C14 Laves phase Tc2Sc, temperature: 300; PET-OMAD, anharmonic (SCPH), at 300 K, on a structure that the potential relaxed and DFT didn't; SCPH atomic volume at 300 K using a machine learning interatomic potential 16.54 Å3/atom; S_vib (300 K, SCPH, MLIP) 93.0 J/(mol K)
dolomite CaMg(CO3)2 in R-3, temperature: 300; PET-OMAD, anharmonic (SCPH), at 300 K, on a structure that the potential relaxed and DFT didn't; SCPH atomic volume at 300 K using a machine learning interatomic potential 10.76 Å3/atom; S_vib (300 K, SCPH, MLIP) 158 J/(mol K); vs observed: volume = 10.67 Å³/atom (diffraction), standard entropy = 155 J/(mol K) (hexagonal)
CuScSe2 in P21/m, temperature: 300; PET-MAD, anharmonic (SCPH), at 300 K, on a structure that the potential relaxed and DFT didn't; SCPH atomic volume at 300 K using a machine learning interatomic potential 21.76 Å3/atom; S_vib (300 K, SCPH, MLIP) 142.8 J/(mol K)
LiSbTe2 in R-3m, temperature: 300; PET-OMAD, anharmonic (SCPH), at 300 K (on a structure that the potential relaxed and DFT didn't); SCPH atomic volume at 300 K using a machine learning interatomic potential 27.96 Å3/atom; S_vib (300 K, SCPH, MLIP) 176.0 J/(mol K)
antiperovskite SnCa3O in Pm-3m, temperature: 300; PET-MAD, anharmonic (SCPH), at 300 K, on a structure that the potential relaxed and DFT didn't; SCPH atomic volume at 300 K using a machine learning interatomic potential 22.75 Å3/atom; S_vib (300 K, SCPH, MLIP) 153.5 J/(mol K); vs observed: volume = 22.59 Å³/atom (diffraction)
Ga2SbP in I-42d, temperature: 300; PET-MAD, anharmonic (SCPH), at 300 K, on a structure that the potential relaxed and DFT didn't; SCPH atomic volume at 300 K using a machine learning interatomic potential 24.32 Å3/atom; S_vib (300 K, SCPH, MLIP) 128.0 J/(mol K)
thallium actinium fluoride (TlAcF6) in R-3, temperature: 300; PET-MAD, anharmonic (SCPH), at 300 K (on a structure that the potential relaxed and DFT didn't); SCPH atomic volume at 300 K using a machine learning interatomic potential 13.40 Å3/atom; S_vib (300 K, SCPH, MLIP) 229.6 J/(mol K)
delafossite InAgO2, temperature: 300; PET-MAD, anharmonic (SCPH), at 300 K, on a structure that the potential relaxed and DFT didn't; SCPH atomic volume at 300 K using a machine learning interatomic potential 14.88 Å3/atom; S_vib (300 K, SCPH, MLIP) 105.6 J/(mol K); vs observed: volume = 14.63 Å³/atom (diffraction)
calcium tungsten oxide (CaWO4) in I41/a, temperature: 300; PET-MAD, anharmonic (SCPH), at 300 K, on a structure that the potential relaxed and DFT didn't; SCPH atomic volume at 300 K using a machine learning interatomic potential 13.19 Å3/atom; S_vib (300 K, SCPH, MLIP) 124.2 J/(mol K); vs observed: volume = 13.02 Å³/atom (298 K, diffraction), standard entropy = 126.4 J/(mol K) (single crystal, 298 K)
YPt2Al in P63/mmc, temperature: 300; PET-MAD, anharmonic (SCPH), at 300 K, on a structure that the potential relaxed and DFT didn't; SCPH atomic volume at 300 K using a machine learning interatomic potential 18.96 Å3/atom; S_vib (300 K, SCPH, MLIP) 147.6 J/(mol K)